DFT results

At the HSE06 + SOC level, electrons in GeSi2As3 (C2/m) shows a 900 K Seebeck coefficient when doped to 1e+18 carriers per cubic centimeter of -631 uV/K, a 900 K Seebeck coefficient when doped to 1e+19 carriers per cubic centimeter of -438 uV/K, a 900 K Seebeck coefficient when doped to 1e+20 carriers per cubic centimeter of -247 uV/K and a 900 K Seebeck coefficient when doped to 1e+21 carriers per cubic centimeter of -104 uV/K.

According to r²SCAN+U, Y8Cu7MgO20 (P1) has an EFG Vzz (Mg) of 2.25 ×10²¹ V/m², a quadrupole asymmetry parameter for magnesium of 0.38, a magnitude of CQ(Mg) of 10.8 MHz and a max. NQR freq. (Mg) of 3.16 MHz.

At the r2SCAN level, CrAu6Al2 (Fmmm) shows a density of states at the Fermi energy of 0.25 per eV per atom.

At the r²SCAN+rVV10 level, SbAsTe2Se (C2/m) shows a D_calc of 6.03 g/cm3, a formation energy ΔEcp relative to the most competing phases of 2 meV/atom and a cohesive energy of 2.84 eV atom⁻¹.

At the r²SCAN+rVV10 level, Ga4SbP3 (P6_3mc) shows a volume of 22 A^3/atom.

According to r²SCAN+D3(BJ), LaGdH2I4 (C2/m) has a volume of 29 A^3/atom.

At the r2SCAN level, PdAg2Au (I4/mmm) shows an Ag–Au nearest-neighbor distance of 2.86 Å and a Pd–Ag nearest-neighbor distance of 2.86 Å.

According to r2SCAN, MgPd8Al2 (Immm) has a number of 4d electrons per palladium atom in filled states of 9.4, a Pd 4d-band center vs. EF (occupied states) of -2.70 eV, a number of 3p electrons per aluminum atom in filled states of 2.0 and an Al 3p-band center vs. EF (occupied states) of -3.64 eV.

According to r²SCAN+rVV10, KSnF3 (P-1) has a volume of 18 A^3/atom. In experiments on it, the volume is 19.00 Å³/atom (293 K, diffraction).

At the r²SCAN+rVV10 level, TaOBrCl2 (C2/m) shows a m*h,b of 2.9 m_0, an effective hole mass along a direction tilted 10° from the normal to the a–b plane of 6.9 m_0 and a mh at 10° to [100] of 33 m_0.

According to r²SCAN+rVV10, a (100)-oriented orthorhombic YNiO3 surface (thickness t = 8.2 Å) has a work function of 5.7 eV.

According to DD-r²SCANH with spin-orbit coupling, BiNbO4 (P2_13) has a theoretical Eg of 5.7 eV. Experimentally, BiNbO4 (phase not stated) has a band gap of 2.6 eV.

According to MACE-MPA-0 (machine-learned potential), Lu2AgC (R-3m) has a compression modulus of 76 GPa.

According to MACE-MPA-0 (machine-learned potential), Li5RhO4 (C2/m) has a volume of 10 A^3/atom.

According to PBEsol, monoclinic WO3 (P21/c) has a volume of 14 A^3/atom. Experimentally, it has a volume of 13.22 Å³/atom (diffraction).

At the r²SCAN+rVV10 level, AlSb (F-43m) (at 300 K) shows a percentage ratio of third-order to harmonic forces under classical thermal sampling of 17, a percent 4-phonon contribution to τ⁻¹ of heat-carrying phonons of 21 and a percentage of κ_lat carried by phonon coherences of 1.